First-principles data

Formula & Space group & System & Functional & Remark & Result & measured \\
\hline
Sc8CP3Se4 & R-3m & - & r2SCAN meta-GGA & - & imaginary part of the interband dielectric function at 3 eV 8.1; imaginary part of the interband dielectric function at 5 eV 10 & - \\
hexagonal ScAg2Al & P63/mmc, no. 194 & - & r2SCAN meta-GGA & - & mean atomic volume 18.6 Å³/atom & ScAg2Al (Fm-3m): volume 17.68 Å³/atom (diffraction) \\
tetragonal Cs2BaI4 & I-42d, no. 122 & - & the RPA on formation and cohesion (on r2SCAN's orbitals) & - & formation energy from exact exchange plus RPA correlation (EXX+RPA) -1.93 eV atom⁻¹ & - \\
Cu2InAlTe4 & I-4 & - & HSE06 hybrid DFT & - & calculated Eg (direct) 1.55 eV; calculated band gap with SOC 1.31 eV; calculated min. direct gap (incl. SOC) 1.31 eV & - \\
cubic PtIn4 & Pm-3m, no. 221 & - & DFT-LDA & doubtful: it includes the strain energy of another functional's geometry & enthalpy of formation -0.06 eV atom⁻¹ & - \\
monoclinic C12H11Br4NO2 & P21, no. 4 & - & r2SCAN+rVV10 shifted to the HSE06 gap & - & photon energy at which the direct absorption coefficient reaches 1 μm⁻¹ 5.19 eV; calculated absorption edge offset above Eg 0.12 eV; photon energy at which the direct absorption coefficient reaches 10 μm⁻¹ 5.94 eV; α_dir(589 nm) 0.00 per μm; photovoltaic efficiency limit of a 0.5 μm film from direct optical transitions 0.0 % & - \\
hexagonal MgNi3Sn2 & P6/mmm, no. 191 & - & r2SCAN meta-GGA & - & imaginary part of the interband dielectric function at 0.5 eV 40; imaginary part of the interband dielectric function at 0.75 eV 34; imaginary part of the interband dielectric function at 1 eV 35; imaginary part of the interband dielectric function at 1.25 eV 34; imaginary part of the interband dielectric function at 1.5 eV 19; imaginary part of the interband dielectric function at 2 eV 12 & - \\
orthorhombic BaPdS2 & Cmcm, no. 63 & at 600 K & r2SCAN+rVV10 & - & cubic force at classical thermal amplitudes (% of harmonic) 29; four-phonon scattering as a percentage of all scattering of heat-carrying phonons 27; percentage of κ_lat carried by phonon coherences 14 & - \\
monoclinic BaSr4Ni & C2/c, no. 15 & - & r2SCAN meta-GGA & - & C46 1.4 GPa & - \\
triclinic C12H13CuN3O8 & P-1, no. 2 & - & HSE06 hybrid DFT & - & calculated electronic band gap 3.65 eV & - \\
I4/m Ta4N5(100) on C2/m As2Te3(001) & - & - & r2SCAN+rVV10 & - & shortest distance across the interface 2.61 Å; interfacial dipole shift -0.61 eV & - \\
orthorhombic CuAlHfS4 & Imma, no. 74 & free carriers (electrons) & r2SCAN + SOC & The undoped crystal's own electrons and holes change the coefficient by 10 μV/K or more up to 10¹⁸ per cm³ at 600 K and up to 10¹⁹ at 900 K, and the second set's often at heavier doping and lower temperature too. Those values hang on the gap, and on giving electrons and holes the same relaxation time. r2SCAN usually makes a gap too narrow. HSE06 gives these bands a gap of 1.08 eV & Seebeck coefficient S at T = 600 K and doping concentration 1e+18 cm⁻³ -243 μV K⁻¹; Seebeck coefficient S at T = 600 K and doping concentration 1e+19 cm⁻³ -237 μV K⁻¹; Seebeck coefficient S at T = 600 K and doping concentration 1e+20 cm⁻³ -102 μV K⁻¹ & - \\
CaOsO4 & Cmcm & - & HSE06 hybrid DFT & - & calculated band gap with SOC 0.00 eV & - \\
orthorhombic zinc tin nitride & Pmc21, no. 26 & - & r2SCAN meta-GGA & - & crystallographic density Dx 6.55 g/cc; energy relative to competing phases -70 meV per atom; atomization energy per atom 3.67 eV atom⁻¹ & - \\
monoclinic BiSb3Te6 & Cm, no. 8 & Mn(Sb), site 2a at 0.19 0 0.4 & r2SCAN+rVV10 with HSE06 band edges & further charges may be stable & unpaired electron count at charge -1 5 & - \\
monoclinic Sr6PN2I3 & C2/m, no. 12 & - & r2SCAN+rVV10 & - & valence-band separation Ev1 − Ev2 0.00 eV & - \\
(100) orthorhombic gadolinium pyrosilicate surface & Pnma, no. 62 & outermost layer 2 O, subsurface Si & r2SCAN meta-GGA & - & on-site magnetic moment μ of the outermost Gd atoms 6.83 μB & - \\
magnesite (magnesium carbonate) & - & - & r2SCAN meta-GGA & - & F_vib including zero-point energy at 50 K 112 meV per atom; F_vib including zero-point energy at 100 K 111 meV per atom; F_vib including zero-point energy at 200 K 106 meV per atom; F_vib including zero-point energy at 298 K 96 meV per atom; F_vib including zero-point energy at 600 K 35 meV per atom; F_vib including zero-point energy at 1000 K -94 meV per atom & - \\
monoclinic Ta3WCu4Al4 & Cm, no. 8 & - & r2SCAN meta-GGA & - & density of states N(E) averaged over approximately EF ± 0.4 eV 0.383 states/eV per atom & - \\
trigonal CoNi3Au3In3 & P3m1, no. 156 & - & vdW-DF-C09 & - & magnetic moment per atom 0.07 μB/atom & - \\
trigonal HgTiTeO6 & P-31c, no. 163 & - & r2SCAN + SOC & - & VB spin splitting 0.00 meV; valence-band spin-splitting constant 0.00 eV Å; energy separation of the spin-split conduction bands 0.00 meV; k-linear conduction-band spin-splitting coefficient 0.00 eV Å & - \\
Gd2Co12P7 & P-6 & - & r2SCAN meta-GGA & - & magnetic moment per atom 1.10 μB/atom & - \\
zinc(II) selenide & - & Ca(i) diffusion, 2+ charge state & RPA+ on HSE06's orbitals & this method missed its lab check & migration energy barrier for 3D percolation 1.17 eV & - \\
theta-CuGa2 & P4/mmm, no. 123 & neutral V(Cu), Cu-rich & r2SCAN meta-GGA & - & defect formation energy without geometry optimisation 0.70 eV; Δμ_tot 0.0 μB & - \\